DFT results

Formula & Symmetry & Case & Method & Result & experimental value \\
\hline
delafossite copper(I) gallium oxide & - & - & DD-r²SCANH with spin-orbit coupling & theoretical E$_{g}$ 2.86 eV & band gap 2.55 eV (powder, optical absorption) \\
scandium sesquioxide & R$\bar{3}$c & - & r²SCAN & electron–LO-phonon coupling constant α$_{e}$ 3.32; electron polaron binding energy 300 meV; averaged LO-phonon energy E$_{LO}$ 86 meV & - \\
Sr4InS5 & I4 & - & r²SCAN+rVV10 & avg. Bader vol. (Sr) 18.6 Å^3; avg. Bader vol. (In) 22.3 Å^3; avg. Bader vol. (S) 33.5 Å^3 & - \\
TiMn$_{2}$SiC$_{2}$ & P6$_{3}$/mmc & double counting: fixed, bands: r2scan, kelvin: 600 & r²SCAN+DMFT at 600 K with a fixed double counting, paramagnetic & paramagnetic DMFT band gap 0.0 eV; largest long-lived local moment along one axis in paramagnetic DMFT 0.80 μ_B; largest single-axis instantaneous local moment from dynamical mean-field theory 2.06 μ_B & - \\
Zr2TiNi4Sb4 & Pm & - & r²SCAN & ħω_p 1.49 eV; square root of the mean-square Fermi velocity 2.04 ×10⁵ m/s; λ × ρ$_{0}$ 48.3 ×10⁻¹⁶ Ω m²; smallest intraband plasma frequency 0.68 eV; Drude plasma energy (maximum over directions) 2.30 eV; ρ × λ (best axis) 21.1 ×10⁻¹⁶ Ω m² & - \\
Ca$_{3}$Pt$_{2}$Sn$_{4}$ & C2/m & - & r²SCAN & (ρλ)_max (worst transport axis) 34.1 ×10⁻¹⁶ Ω m² & - \\
Sc$_{2}$SnSe$_{4}$ & Cmcm & - & HSE & theoretical minimum direct energy gap 1.60 eV; theoretical band gap including spin-orbit coupling 1.09 eV; theoretical direct band gap with SOC 1.57 eV & - \\
γ-dimagnesium silicate & - & biaxially strained by +3% in the (110) plane & SCAN+rVV10 & volume per atom 9.7 Å³ per atom & unstrained Mg2SiO4 (Fd-3m): volume 9.36 Å³/atom (diffraction) \\
Sr2CaPd & Cmcm & - & r²SCAN & zz component of the Sr electric-field-gradient tensor in its principal axis system 2.24 ×10²¹ V/m²; electric field gradient asymmetry η at the strontium nucleus 0.10; magnitude of the Sr quadrupole coupling constant 16.5 MHz; position of the highest-frequency peak in the strontium NQR spectrum 2.75 MHz; zz component of the Ca electric-field-gradient tensor in its principal axis system 2.13 ×10²¹ V/m²; electric field gradient asymmetry η at the calcium nucleus 0.17 & - \\
Li2Pb3Cl8 & C2/m & - & r²SCAN shifted to the HSE06 gap with spin–orbit coupling & n$_{∞}$ 1.95; electronic dielectric constant 3.81; optical constant n at 589 nm 2.02; Δn (long-wavelength limit) 0.072; 589 nm birefringence 0.081; reciprocal dispersive power 19 & - \\
Ba$_{2}$LuIrO$_{6}$ & Fm$\bar{3}$m & - & r²SCAN & volume per atom 14.2 Å³ per atom & - \\
indium sesquitelluride & Imm2 & 300 K & r²SCAN+rVV10 & cubic anharmonicity of the forces at classical thermal amplitudes as a percentage of the harmonic term 21; % of heat-carrying phonon scattering from 4ph processes 24; off-diagonal contribution to lattice thermal conductivity in percent 3 & - \\